Crystal	Symmetry	experiment	Theory	Remark	Formation energy per atom [eV atom⁻¹]
Pt$_{7}$Rh$_{2}$	Fmmm	-	hybrid DFT (HSE06)	-	0.0
Bi$_{8}$Zn$_{3}$La$_{4}$	I$\bar{4}$2m	-	r2SCAN+rVV10	-	-0.7
CrB-type NiPr	-	formation enthalpy = -56.2 kJ/mol (by direct synthesis calorimetry)	DFT (r2SCAN)	-	-0.2
In$_{8}$MgSr$_{2}$	P4/mmm	-	DFT (r2SCAN)	-	-0.3
ordered Mg$_{0.5}$Cd$_{0.5}$O	Cm	-	DFT (r2SCAN)	-	-2.0
Cu2NiGe	Pmmn	-	r2SCAN+rVV10	-	-0.1
Al$_{2}$Ga$_{2}$ScN$_{5}$	R3m	-	DFT (PBEsol)	-	-1.1
Ir$_{4}$VSi$_{5}$	P3m1	-	hybrid DFT (HSE06)	-	-0.6
Ru$_{2}$O$_{3}$	C2/c	-	hybrid DFT (HSE06)	doubtful: it includes the strain energy of another functional's geometry	-0.8
AuAg$_{3}$Te$_{2}$	I4$_{1}$32	-	DFT (r2SCAN)	-	-0.1
TiFe$_{3}$Bi$_{3}$SrO$_{12}$	R3	-	DFT (r2SCAN)	-	-1.9
Rh$_{8}$InK$_{7}$Rb$_{16}$Cl$_{48}$	P$\bar{3}$m1	-	DFT (r2SCAN)	-	-1.7
Ba$_{8}$Zn$_{7}$TcC$_{8}$O$_{24}$F$_{16}$	P$\bar{6}$	-	PBE0	-	-2.4
Ni4Pd15Pt	P4/mmm	-	DFT (r2SCAN)	-	0.0
HfAg$_{2}$Cs$_{2}$Se$_{3}$S	P1	-	DFT (r2SCAN)	-	-1.2
AlRhCoTi	F$\bar{4}$3m	-	DFT (r2SCAN)	-	-0.8
AlMoV$_{4}$	P4/mmm	-	DFT (r2SCAN)	-	-0.1
ScPo	P6$_{3}$/mmc	-	DFT (r2SCAN)	-	-0.9
antiperovskite AlLu$_{3}$C	-	-	DFT (r2SCAN)	-	-0.6
YPbNaF$_{6}$	P4$_{2}$nm	-	DFT (r2SCAN)	-	-3.4
W2Pt4Ni3	C2/m	-	DFT (r2SCAN)	-	-0.2
LiTi$_{2}$Sb$_{3}$	P$\bar{4}$m2	-	DFT (PBEsol)	-	-0.4
Fe3Sn2Pb	P-6m2	-	DFT (r2SCAN)	-	0.2
A15 Cr$_{3}$Si	-	formation enthalpy = -30 kcal/mol, or -0.325 eV/atom (298 K)	revPBE+D3	-	-0.5
RbZnIBr2	P21/m	-	r2SCAN+rVV10	-	-1.3
AuCoLa$_{2}$C	P4/mmm	-	optB88-vdW	-	-0.6
MoMnP$_{2}$	P6$_{3}$/mmc	-	PET-OMat-S (machine-learned potential)	-	-0.6
half-Heusler MgLiSb	-	-	DFT (r2SCAN)	-	-0.7
ordered Au$_{4}$Sn$_{0.5}$Si$_{0.5}$	P$\bar{4}$2m	-	r2SCAN+D3(BJ)	-	0.1
WNbGeSi3	Cm	-	r2SCAN+SOC	doubtful: it includes the strain energy of another functional's geometry	-0.3
Ga$_{2}$Mg$_{2}$Y	I4/mmm	-	DFT (r2SCAN)	-	-0.4
Tl$_{2}$HfB$_{2}$O$_{6}$	R$\bar{3}$m	-	r2SCAN+rVV10	-	-2.5